crystal  symmetry  system  functional  remark  result  measured
CsSr2Nb3O10  P4/mmm  -  r2SCAN  -  modulus of rigidity (G) 54.0 GPa; Young's modulus 137 GPa; Poisson's ratio σ 0.27; theoretical density 5.17 g/cm³; bulk modulus B 87.2 GPa; elastic anisotropy index Aᵁ 1.9  -
open-framework Si (Si24)  -  calculated at 300 K  r2SCAN  -  median mean free path (MFP) of heat-conducting phonons 470 nm; median heat-carrier speed 4.4 km s⁻¹; median τph (heat carriers) 95 ps  -
SrLa2MgRh  P4/mmm  -  r2SCAN  -  formation enthalpy -0.33 eV/atom  -
Ca2HfWO6  P21/c  -  r2SCAN+U  -  electron effective mass m* 4.10 m₀  -
Au4Al  I4/m  -  r2SCAN  -  formation enthalpy -0.17 eV/atom  -
Ti3GeO8  C222  Sm on Ti's site, site 4k at 0.25 0.25 0.75  HSE06  further charges may be stable; 4f levels left out  (0/-1) defect level above the top of the valence band 1.18 eV; (0/-1) defect level below the bottom of the conduction band 2.79 eV  -
AuGa  Pnma  -  GAM  -  near-Fermi-level density of states (DOS, window half-width ≈ 0.4 eV) 0.275 states/eV per atom  -
Am2CrGa6  Fm-3m  -  r2SCAN  -  imaginary part of the dielectric constant due to interband transitions at 3 eV 16; imaginary part of the dielectric constant due to interband transitions at 5 eV 9.6  -
CuO  P42/mmc  -2.4% [001] uniaxial strain  PBEsol  -  near-Fermi-level density of states (DOS, window half-width ≈ 0.2 eV) 0.530 states/eV per atom; mean magnitude of the group velocity on the Fermi surface 3.140 10⁵ m/s; orientationally averaged unscreened plasma frequency 3.724 eV; intraband plasma frequency ωp (E ∥ ab) 3.166 eV; intraband plasma frequency ωp (E ∥ c) 4.642 eV; orientation-averaged ρλ product 12.05 10⁻¹⁶ Ω m²  -
Y3ZnIn2  P4/mmm  (001) surface  PBEsol  -  E_surf 1.32 J m⁻²  -
Ti2V5Al  P4/mmm  -  PBEsol+DMFT at 600 K with a fixed double counting, paramagnetic  -  band gap of the paramagnetic state from DMFT 0.0 eV; m*/m_DFT from DMFT 1.55; electronic specific heat coefficient γ per formula unit from dynamical mean-field theory 54.0 mJ/(mol K²); largest DMFT instantaneous local moment m_inst along the spin quantisation axis 2.08 μ_B; maximum single-axis long-lived local moment of the paramagnetic phase from DMFT 0.71 μ_B  -
Ta3Be2  P4/mbm  -  r2SCAN  -  L* 72; CIELAB a* 7; b* coordinate in CIELAB colour space 2; CIELAB chroma C* 8  -
K4HI2Cl  P2/m  -  r2SCAN + spin-orbit coupling  -  magnitude of the valence-band spin splitting 0.00 meV; spin-splitting parameter α of the valence band 0.00 eV Å; conduction-electron spin splitting 0.00 meV; spin-splitting strength α in the conduction band 0.00 eV Å  -
TaW2MoSi8  Pmmm  -  PET-OMat-S (machine-learned potential)  -  formation enthalpy -0.39 eV/atom  -
4H-SiC  P63mc  at 15 GPa  MS0  -  V/N 9.8 Å3/atom  SiC (R3m) at ambient pressure: volume 10.33 Å³/atom (diffraction)
MnNi7  Fm-3m  -  r2SCAN  -  formation enthalpy -0.08 eV/atom  -
Zr2NbRh5  Pbam  -  r2SCAN  -  mean Bader atomic volume of zirconium 12.3 Å³; mean Bader atomic volume of niobium 12.7 Å³; mean Bader atomic volume of rhodium 18.3 Å³  -
Cd(OH)Cl  P63mc  -  r2SCAN+rVV10  -  lattice vibrational free energy at 50 K 107 meV/atom; lattice vibrational free energy at 100 K 104 meV/atom; lattice vibrational free energy at 200 K 89 meV/atom; lattice vibrational free energy at 298 K 67 meV/atom; lattice vibrational free energy at 600 K -37 meV/atom; lattice vibrational free energy at 1000 K -226 meV/atom  -
TiW2NbO8  -  (010) film, roughly 10 angstroms thick, using the ordered phase's crystallographic axes  PBEsol  -  cell length a 5.718 Å; b lattice parameter 6.735 Å; average distance from each atom to its closest neighbor 1.955 Å; geometric thickness (center to center of the outermost atoms) 9.978 Å  -
LaCoN3  C2/m  Fe substituting for Co, 12.5% Fe  r2SCAN  doubtful  cell length a 10.73 Å; b lattice parameter 4.040 Å; c lattice constant 7.452 Å; average distance from the dopant site to its 3 nearest neighbors 1.793 Å; relative change in volume per atom 0.141 %  -
alpha-VTeO4  -  -  HSE06  -  maximum absolute site-projected moment within V spheres 0.70 μ_B  -
Te2Se  R3m  at 1.5 GPa  HSE06+D3(BJ)  -  computed VBM–CBM gap 0.56 eV  -
CaMgCrO4F  C2/c  -  r2SCAN+U  -  Cr–O nearest-neighbor distance 1.69 Å; Mg–F nearest-neighbor distance 1.91 Å; Ca–F nearest-neighbor distance 2.25 Å  -
TaBr5  C2/m  -  r2SCAN+rVV10  -  mean Bader atomic volume of tantalum 12.3 Å³; mean Bader atomic volume of bromine 34.5 Å³  -